First-principles data

pyrophanite (MnTiO3) in R-3 | harmonic phonons (r2SCAN+U, with PBEsol+U's Born charges) | vibrational entropy at 298 K by r2SCAN+U 90.0 J/(mol K) | harmonic heat capacity at 298 K by r2SCAN+U 95.5 J/(mol K) | lowest phonon among the waves that double the cell (negative if imaginary) by r2SCAN+U 105 cm⁻¹ | ratio of the lowest phonon gap's upper edge to its lower (1 if there is no gap) by r2SCAN+U 1 | highest phonon at Γ without the LO shift by r2SCAN+U 676 cm⁻¹ | most imaginary phonon (negative, or 0 if there is none) by r2SCAN+U 0 cm⁻¹ [measured: standard entropy 105.9 J/(mol K) (298 K), heat capacity 99.82 J/(mol K) (298 K), highest zone-centre phonon 684 cm⁻¹ (ilmenite, ceramic, 300 K, Raman spectroscopy)]